Computed values

When ordered Ba$_{0.25}$Ca$_{0.75}$F$_{2}$ in Pm-3m is calculated with DFT (r2SCAN), the calculated least direct gap is 7.52 eV.
When Zn$_{3}$(HPO$_{4}$)(SeO$_{3}$)$_{2}$·H$_{2}$O in P-1 is calculated with hybrid DFT (HSE06), the calculated least direct gap is 6.19 eV and the calculated band gap with spin-orbit coupling is 6.15 eV.
We ran hybrid DFT (HSE06) on LiVO$_{2}$Cl$_{2}$ in P2$_{1}$ and found that its calculated least direct gap is 2.63 eV and its calculated band gap with spin-orbit coupling is 2.60 eV.
We ran r²SCAN+rVV10 on TlAsI4 in C2/c and found that its calculated least direct gap is 2.02 eV and its calculated band gap with spin-orbit coupling is 1.77 eV.
We ran hybrid DFT (HSE06) on CsRhP$_{2}$S$_{7}$ in C2 and found that its calculated least direct gap is 2.71 eV and its calculated band gap with spin-orbit coupling is 2.53 eV.
We ran hybrid DFT (HSE06) on Rb$_{2}$Cd$_{2}$Po$_{2}$S in C2/m and found that its calculated least direct gap is 1.68 eV, its calculated band gap with spin-orbit coupling is 1.06 eV and its calculated least direct gap with spin-orbit coupling is 1.06 eV.
When Sc$_{2}$Te$_{3}$ in Fddd is calculated with GW (G0W0 from HSE06), the calculated least direct gap is 1.06 eV, the quasiparticle weight at valence top is 0.79 and the quasiparticle weight at conduction bottom is 0.76.
When double perovskite Ba$_{2}$ZnWO$_{6}$ (r²SCAN-relaxed geometry) is calculated with QSGW with the vertex, the calculated least direct gap is 5.51 eV.
We ran DFT (r2SCAN) on Ga$_{2}$O$_{3}$ in Fddd and found that its calculated least direct gap is 3.03 eV. Experiment gives Ga2O3 (β, monoclinic, C2/m) a smallest direct gap of 4.76 eV.
When Na$_{2}$TlNpBr$_{6}$ in R3 is calculated with r²SCAN+rVV10, the calculated least direct gap is 1.94 eV and the calculated band gap with spin-orbit coupling is 1.87 eV.
We ran hybrid DFT (HSE06) on Cs$_{4}$PbCl$_{6}$ in R-3c and found that its calculated least direct gap is 5.19 eV, its calculated band gap with spin-orbit coupling is 4.47 eV and its calculated least direct gap with spin-orbit coupling is 4.47 eV. As measured, Cs4PbCl6 (R-3c) has an optical gap of 4.37 eV (optical absorption).
When RbScCr$_{2}$O$_{8}$ in P-3m1 is calculated with hybrid DFT (HSE06), the calculated least direct gap is 3.70 eV and the calculated band gap with spin-orbit coupling is 3.69 eV.